Computed values

DFT-r2SCAN predicts that monoclinic LaYCr2C3 (#8) has a worst-axis ρ0λ of 60.5 ×10⁻¹⁶ Ω m². DFT-HSE06 predicts that orthorhombic PrNi (#63) has a V/N of 22.3 Å³/atom. Experiment gives it a volume of 22.06 Å³/atom (diffraction). WC predicts that Rh3NiAl4 (P4/mmm) has a formation energy of -0.96 eV/atom. DFT-r2SCAN gives orthorhombic vanadium disilicide (#70) a crystal density of 4.74 g/cc, a cohesive energy of the solid of 5.11 eV/atom and a N(EF) of 0.425 per eV per atom. When VSi2 (CrSi2 type, P6222) is measured, the density is 4.71 g/cm³ (X-ray). DFT-HSE06 gives cubic Fr2RbPbF6 (#225) a calculated minimum direct band gap of 1.53 eV and a calculated SOC-corrected band gap of 1.43 eV. DFT-r2SCAN predicts that tetragonal NbPtGa2 (#123) has an ε2 at 3 eV excluding the intraband (Drude) term of 15 and an ε2 at 5 eV excluding the intraband (Drude) term of 14. r2SCAN+rVV10 shifted to the HSE06 gap predicts that tetragonal RbTlSnI4 (#107) has a calculated absorption onset relative to the band gap of 0.01 eV, an optical absorption edge at 10 μm⁻¹ (direct transitions only) of 1.82 eV, a linear absorption coefficient (direct transitions, 589 nm) of 13 per μm and an ideal solar conversion efficiency of a 0.5 micron thick PV cell without phonon-assisted absorption of 33.0 %. DFT-r2SCAN predicts that monoclinic Mg3Ni7As4 (#12) has a number of electrons in occupied 3d states per Ni atom of 8.9, a DOS-weighted average of E − EF over occupied Ni 3d states of -2.09 eV, a number of electrons in occupied 4s states per As atom of 1.7, a DOS-weighted average of E − EF over occupied As 4s states of -12.43 eV, a number of electrons in occupied 4p states per As atom of 4.2 and a DOS-weighted average of E − EF over occupied As 4p states of -4.84 eV. M05 gives rhombohedral Li2LaO6I (#148) (P = 8 GPa) a calculated smallest valence-to-conduction band gap at the same k-point of 6.527 eV. r2SCAN+rVV10 gives an orthorhombic Ti3B4 (001)/hexagonal WS2 (0001) junction (remark: this method failed a lab check: work of separation) an ideal work of separation of 1.20 J/m^2. DFT-r2SCAN predicts that Cr2NiB2 (Immm) has a net magnetization of 0.00 Bohr magnetons per atom. DFT-r2SCAN predicts that rhombohedral Rb2La2IrO7 (#167) has a net magnetization of 0.00 Bohr magnetons per atom. DFT-r2SCAN gives CaCoSi2 (P21/m) (remark: metallic, and in good metals electrons carry most of the heat) a Pugh's ratio B/G of 1.61, a compressional wave velocity of 7.19 km/s, a vt of 4.19 km/s, a mean sound speed of 4.64 km/s, a Debye temperature of 544 K and a lower limit of lattice thermal conductivity of 1.3 W m⁻¹ K⁻¹. DFT-PBEsol predicts that monoclinic WMoP2Sb2 (#8) (under biaxial strain of -1.2% in the (001) plane) has a V/N of 17.3 Å³/atom. r2SCAN shifted to the HSE06 gap gives KAmO2(CO3) (P63/mmc) a calculated absorption onset relative to the band gap of 0.16 eV, an optical absorption edge at 10 μm⁻¹ (direct transitions only) of 2.62 eV, a linear absorption coefficient (direct transitions, 589 nm) of 0.00 per μm and an ideal solar conversion efficiency of a 0.5 micron thick PV cell without phonon-assisted absorption of 9.1 %. DFT-r2SCAN predicts that orthorhombic VCrRu (#38) has an elastic stiffness C44 of 98.0 GPa, an elastic stiffness C55 of 108 GPa and an elastic stiffness C66 of 117 GPa. r2SCAN+rVV10 predicts that PbIn2Br6 (R3) has an average Bader volume of Pb of 28.0 Å³, an average Bader volume of In of 23.2 Å³ and an average Bader volume of Br of 35.9 Å³. r2SCAN + spin-orbit coupling predicts that monoclinic Ag2HgSiTeSe3 (#8) has a valence-band spin splitting Δv of 38 meV, a spin-splitting energy ΔE (CB) of 10 meV and a CB spin-splitting coefficient α of 0.74 eV Å. DFT-r2SCAN gives tetragonal Ti3MnFe4 (#123) an ε2 at 0.5 eV excluding the intraband (Drude) term of 73, an ε2 at 0.75 eV excluding the intraband (Drude) term of 49, an ε2 at 1 eV excluding the intraband (Drude) term of 34, an ε2 at 1.25 eV excluding the intraband (Drude) term of 28, an ε2 at 1.5 eV excluding the intraband (Drude) term of 20 and an ε2 at 2 eV excluding the intraband (Drude) term of 18. r2SCAN with HSE06 band edges gives Li_Mg in cubic ordered Mg0.75Zn0.25O (#215) (remark: further charges may be stable) a (-1/0) level relative to the valence band maximum of 1.78 eV and a (-1/0) level's depth below the conduction band minimum of 2.67 eV. r2SCAN+rVV10 predicts that non-crystalline Sn0.68Zn0.23Hf0.09O1.77 (remark: a learned potential made the glass) has a volumetric mass density of 6.62 g/cc. r2SCAN+rVV10 predicts that the (100) monoclinic In2GeSe4 surface (#12) (terminated by a half-occupied layer of Ge, with Se beneath) has a calculated surface bandgap Eg of 0.27 eV. r2SCAN+rVV10 predicts that a tetragonal MoO2 (101)/cubic SrCl2 (111) junction (remark: this method failed a lab check: work of separation) has an ideal work of separation of 0.778 J/m^2. DFT-r2SCAN predicts that cubic LaYIrZn (#216) has a number of electrons in occupied 5d states per Ir atom of 8.1, a DOS-weighted average of E − EF over occupied Ir 5d states of -2.43 eV, a number of electrons in occupied 3d states per Zn atom of 9.9 and a DOS-weighted average of E − EF over occupied Zn 3d states of -7.55 eV.